DFT results

formula; symmetry; system; functional; result; expt.
IrGa2Al6; P-62m; -; r²SCAN; resistivity × MFP, worst axis 19.2 ×10⁻¹⁶ Ω m²; -
Ni40B16S; P1; treated as non-magnetic; r²SCAN; ΔEf -0.24 eV per atom; -
CaC6; P6_3/mmc; -; r²SCAN; "elastic shear modulus 111 GPa; Young's modulus 273 GPa; negative ratio of transverse to axial strain 0.23; theoretical density 2.58 g/cm³; bulk modulus 121 GPa; universal elastic anisotropy (AU) 15"; CaC6 (rhombohedral, R-3m): bulk modulus = 119 GPa (300 K, synchrotron x-ray diffraction in diamond-anvil cell)
IrZrMg2; F-43m; -; r²SCAN; "elastic shear modulus 38.5 GPa; Young's modulus 104 GPa; negative ratio of transverse to axial strain 0.35; theoretical density 7.75 g/cm³; bulk modulus 117 GPa; universal elastic anisotropy (AU) 0.61"; -